rhombohedral Mg4ZnO5 (space group R-3m, no. 166), at 12 GPa by DD-PBE0 -> theoretical energy gap 7.0 eV
orthorhombic PbVO3Cl (space group Pnma, no. 62) by SCAN -> theoretical energy gap 2.5 eV; vs lab value: band gap = 2.25 eV (powder, diffuse reflectance)